Computed values

r2SCAN with HSE06 band edges predicts that Ti on Y's site in orthorhombic Y2TiO5 (Pnma) (site 4c at 0.14 0.25 0.56) has a zero phonon line (hole capture at charge 0) of 3.75 eV, a relaxation energy (hole capture at charge 0) of 1.10 eV, a mean phonon energy (hole capture at charge 0) of 61 meV, a lower bound on the Huang Rhys factor (hole capture at charge 0) of 18.0, a classical barrier to nonradiative capture (hole capture at charge 0) of 1.59 eV and an emission peak if radiative (hole capture at charge 0) of 2.65 eV. r2SCAN+rVV10 gives (TiO₂)₀.₆₄₆(HfO₂)₀.₃₁₂(Ta₂O₅)₀.₀₄₂ glass (remark: a learned potential made the glass) a density of 5.97 g/cm³. r2SCAN and r2SCAN+rVV10 predicts that Li₃VO₄·8H₂O (P1) (remark: signs depend on the cell's orientation) has an ions' part of the Pockels coefficient (r32) of -1.28 pm/V, an ions' part of the Pockels coefficient (r43) of -1.12 pm/V, an ions' part of the Pockels coefficient (r11) of -1.13 pm/V, an ions' part of the Pockels coefficient (r22) of 1.02 pm/V, an ions' part of the Pockels coefficient (r62) of 1.09 pm/V and an ions' part of the Pockels coefficient (r21) of 0.88 pm/V. r2SCAN+rVV10 gives Tl2TiI4Cl2 (C2/m) a mean Bader charge (Tl) of 0.67 e, a mean Bader charge (Ti) of 1.87 e, a mean Bader charge (I) of -0.49 e and a mean Bader charge (Cl) of -0.62 e. DFT-r2SCAN predicts that CaAgZnAl (F-43m) has an electrons per atom (filled shells, Ag 4d) of 9.8, a band centre from the Fermi level (filled shells, Ag 4d) of -5.21 eV, an electrons per atom (filled shells, Zn 3d) of 10, a band centre from the Fermi level (filled shells, Zn 3d) of -7.47 eV, an electrons per atom (filled shells, Al 3p) of 3.3 and a band centre from the Fermi level (filled shells, Al 3p) of -2.29 eV. DFT-r2SCAN gives BaNiCuGa (R3m) a states at the Fermi level per eV per atom of its element (Ba 5d) of 0.75, a states at the Fermi level per eV per atom of its element (Ni 3d) of 0.73, a states at the Fermi level per eV per atom of its element (Cu 3d) of 0.14, a states at the Fermi level per eV per atom of its element (Ga 4s) of 0.038 and a states at the Fermi level per eV per atom of its element (Ga 4p) of 0.79. DFT-r2SCAN predicts that MgAg₆Zn₁₂ (R-3m) has a field gradient Vzz (Mg) of -0.85 ×10²¹ V/m², a field gradient's asymmetry (Mg) of 0.00, a quadrupole coupling size (Mg) of 4.09 MHz, a highest NQR line (Mg) of 1.23 MHz, a field gradient Vzz (Ag) of -2.99 ×10²¹ V/m² and a field gradient's asymmetry (Ag) of 0.47. r2SCAN shifted to the HSE06 gap gives KNd(CO₃)₂ (Pmn2₁) (remark: 4f levels left out) an onset of direct absorption at 1 per μm of 6.51 eV, a computed onset above band gap of 0.23 eV, an onset of direct absorption at 10 per μm of 7.53 eV, a direct absorption at 589 nm of 0.00 per μm and an efficiency of an ideal solar cell 0.5 μm thick by direct absorption of 0.0 %. r2SCAN+rVV10 predicts that CaY₅Si₆Te₁₈ (P1) has a net magnetic moment of 0.0 μB/atom. DFT-r2SCAN gives Ca₃V₂O₈ (R-3m) a mean electron effective mass of 2.70 m_e. DFT-r2SCAN gives ZnGaON (Pmc2₁) a rms displacement along one axis at 298 K (Zn) of 0.077 Å, a rms displacement along one axis at 298 K (Ga) of 0.067 Å, a rms displacement along one axis at 298 K (O) of 0.073 Å and a rms displacement along one axis at 298 K (N) of 0.072 Å. As measured, ScYO3 (amorphous) has a band gap of 6.0 eV (film). DFT-r2SCAN gives ScYO₃ (R-3) a computed band gap of 5.0 eV. DFT-r2SCAN gives TiFeNiPt (Pmmm) a plasma frequency of 3.76 eV, a rms Fermi velocity of 4.61 ×10⁵ m/s, a resistivity times mean free path of 18.1 ×10⁻¹⁶ Ω m², a lowest plasma frequency of 3.72 eV, a highest plasma frequency of 3.82 eV and a resistivity times mean free path along best axis of 17.7 ×10⁻¹⁶ Ω m². EAM (force field) gives Ta5Pd2 (I4/mmm) a lowest optical phonon at the zone centre (negative if imaginary) of 61.53 cm⁻¹. BEEF-vdW predicts that MgThI6 (P-31m) has an elastic constant C33 of 37.05 GPa, an elastic constant C44 of 2.12 GPa and a Poisson's ratio (Hill average) of 0.265. r2SCAN with HSE06 band edges predicts that the O self-interstitial in In₆MoO₁₂ (R-3) has a zero phonon line (electron capture at charge -1) of 1.86 eV, a relaxation energy (electron capture at charge -1) of 1.19 eV, a mean phonon energy (electron capture at charge -1) of 59 meV and a classical barrier to nonradiative capture (electron capture at charge -1) of 0.10 eV. DFT-r2SCAN gives Ag₄Cu₆F₁₉ (I23) a bulk over shear modulus of 3.74, a longitudinal sound speed of 3.83 km/s, a transverse sound speed of 1.70 km/s, a mean sound speed of 1.92 km/s, a Debye temperature of 242 K and a minimum lattice thermal conductivity of 0.72 W/(m K). DFT-r2SCAN predicts that VCr₃ (Fm-3m) has a reflectance (450 nm) of 58 %, a reflectance (550 nm) of 57 %, a reflectance (633 nm) of 55 % and a reflectance (650 nm) of 54 %. DFT-r2SCAN gives a (010)-oriented MgPtPd₄ surface (Cmmm) (5.8 Å slab) a surface energy of 1.7 J/m2. DFT-HSE06 gives BeCd₂S₃ (I-4m2) a computed band gap of 2.7 eV. DFT-r2SCAN predicts that Ba₃Au₂Al₉ (Immm) has an interband ε2 (0.5 eV) of 53, an interband ε2 (0.75 eV) of 46, an interband ε2 (1 eV) of 30, an interband ε2 (1.25 eV) of 27, an interband ε2 (1.5 eV) of 25 and an interband ε2 (2 eV) of 25. DFT-PBEsol gives CuPTe3 (P42/mnm) a density of 6.014 g/cm³, a mean distance to the nearest neighbour of 2.534 Å, a lattice constant a of 5.611 Å, a lattice constant c of 16.74 Å and a mean distance from the Te site to its first shell of neighbours of 2.566 Å. r2SCAN+rVV10 gives (Ta₂O₅)₀.₃₇₉(SiO₂)₀.₆₂₁ glass (remark: a learned potential made the glass) a harmonic heat capacity (500 K) of 0.460 J/(g K) and a harmonic heat capacity (600 K) of 0.483 J/(g K). r2SCAN+rVV10 predicts that Hf₀.₆₇Si₀.₂₈Al₀.₀₅O₀.₇₉N₀.₇₉ glass (remark: a learned potential made the glass; this method failed its lab check; its conductivities tend to be low) has a Allen-Feldman thermal conductivity at 300 K of 0.701 W/(m K) and a thermal diffusivity at 300 K of 0.305 mm²/s. DFT-r2SCAN predicts that Ba₅MgAg₂ (I4/mcm) has a shear modulus of 6.6 GPa, a Young's modulus of 17.4 GPa, a Poisson ratio of 0.32, a density of 4.33 g/cm³, a hydrostatic bulk modulus of 16.1 GPa and a universal anisotropy index of 0.56. DFT-r2SCAN gives Mn2VSe4 (C2/m) (at 600 K) a cubic forces at classical thermal displacements percent of harmonic of 30, a four phonon percent of heat carrying phonons scattering of 14 and a tunnelling percent of conductivity of 19. Measurements on ScF3 (Pm-3m) find a bulk modulus of 60 GPa (powder, high-pressure diffraction in silicone oil). DFT-r2SCAN predicts that cubic ScF₃ has a bulk modulus of 99 GPa. r2SCAN with spin–orbit coupling gives Hf6Co5 (Immm) a spin magnetisation of 0.21 T. r2SCAN+SOC predicts that TaWMoSi₆ (Fmm2) has a formation energy of -0.4 eV/atom. r2SCAN+rVV10 gives Y₄AgTeSe₂ (P2/m) a states at Fermi level with spin-orbit coupling of 0.57 per eV per atom. DFT-r2SCAN predicts that ordered Hf₀.₇₅Zr₀.₂₅ (Imm2) (remark: metallic, and in good metals electrons carry most of the heat) has a bulk over shear modulus of 1.88, a longitudinal sound speed of 3.98 km/s, a transverse sound speed of 2.22 km/s, a mean sound speed of 2.47 km/s, a Debye temperature of 260 K and a minimum lattice thermal conductivity of 0.59 W/(m K). DFT-r2SCAN gives the (11-20) surface of VTlF2 (R-3m) (6.5 Å film) a surface energy of 0.7 J/m2.